Simulation summary

We ran DFT (r2SCAN) on Pt₆HfSb (P4/mmm) and found that its formation enthalpy is -0.64 eV atom⁻¹.
When Au₃Li₂La (P4/mmm) is calculated with MS-B86bl, the formation enthalpy is -0.60 eV atom⁻¹.
We ran r2SCAN+D4 on Bi₂SF₄ (Cm) and found that its formation enthalpy is -2.02 eV atom⁻¹.
We ran DFT (r2SCAN) on Rh₃Zr₂Hf (Immm) and found that its formation enthalpy is -0.91 eV atom⁻¹.
When Ca4CuGa3 (Pmm2) is calculated with r2SCAN+rVV10, the formation enthalpy is -0.41 eV atom⁻¹.
We ran DFT (r2SCAN) on La3Y (Cmmm) and found that its formation enthalpy is 0.02 eV atom⁻¹.
When Sn₃PbSe₄ (Cmmm) is calculated with DFT (LDA), the formation enthalpy is -0.43 eV atom⁻¹.
We ran PET-OMAD-S (machine-learned potential) on β-CuCNS (R3m) and found that its formation enthalpy is 0.15 eV atom⁻¹.
We ran DFT (PBEsol) on ZnSr₃S₄ (P4/mmm) and found that its formation enthalpy is -1.65 eV atom⁻¹.
When Zr₂Y₃N₄ (P3̄m1) is calculated with DFT (PBEsol), the formation enthalpy is -1.68 eV atom⁻¹.
When SnBiF₅ (C2/m) is calculated with r2SCAN+rVV10, the formation enthalpy is -2.49 eV atom⁻¹.
We ran vdW-DF-cx on InRbS₂ (C2/c) and found that its formation enthalpy is -1.00 eV atom⁻¹.
We ran r2SCAN+rVV10 on rhombohedral SnTe and found that its formation enthalpy is -0.28 eV atom⁻¹. In experiments on SnTe (Fm-3m), the formation enthalpy is -60.67 kJ/mol (298 K, mass spectrometry of the vapour).
We ran r2SCAN+rVV10 on a random alloy of Bi1.25Sb0.75S3 (Pnma) and found that its formation enthalpy is -0.40 eV atom⁻¹.
We ran DFT (r2SCAN) on La2VN3 (Immm) and found that its formation enthalpy is -1.45 eV atom⁻¹.
We ran DFT (r2SCAN) on Si₂BP (I4̄2d) and found that its formation enthalpy is -0.20 eV atom⁻¹.
We ran HSEsol on rock-salt LaS and found that its formation enthalpy is -2.42 eV atom⁻¹. Measurements on it find a formation enthalpy of -472.4 kJ/mol (cubic, 298 K).
When SnTi₃ (Pm3̄n) is calculated with RPA@r2SCAN, the formation enthalpy is -0.32 eV atom⁻¹.
We ran DFT (r2SCAN) on GaTi₅Sb₃ (P6₃/mcm) and found that its formation enthalpy is -0.62 eV atom⁻¹.
We ran DFT (r2SCAN) on FeCu6Zn3 (P21/m) and found that its formation enthalpy is -0.02 eV atom⁻¹.
We ran r2SCAN+rVV10 on Rb4Th2(P2Se6)3 (P-1) and found that its formation enthalpy is -0.90 eV atom⁻¹.
We ran r2SCAN+rVV10 on C₅N₄ (R3c) and found that its formation enthalpy is 0.74 eV atom⁻¹.
When Sr2CuGe (R3m) is calculated with MACE-MPA-0 (machine-learned potential), the formation enthalpy is -0.39 eV atom⁻¹.
We ran DFT (r2SCAN) on Li₂NH₁₄B₃ (Pnma) and found that its formation enthalpy is -0.34 eV atom⁻¹.